{"compound": "NbP (niobium phosphide)", "space_group": "P6̄m2", "lab value": "NbP (I41md): Sommerfeld coefficient 0.15 mJ/(mol K²) (below 10 K, from the heat capacity, on a single crystal); NbP (tetragonal, I41md): density 6.5 g/cm³ (298 K)", "method": "r2SCAN", "E_above_hull [meV/atom]": 11, "crystal binding energy relative to isolated atoms [eV atom⁻¹]": 6.01, "DOS(E_F) [per eV per atom]": 0.19, "γ_bare [mJ/(mol K²)]": 0.90, "density [g/cc]": 6.42}